- rock-salt BaS (Fm-3m), pressurized to 1 GPa: LDA mean atomic volume 30.4 A^3/atom [lab value: BaS (Fm-3m) at ambient pressure: volume = 32.58 Å³/atom (diffraction)]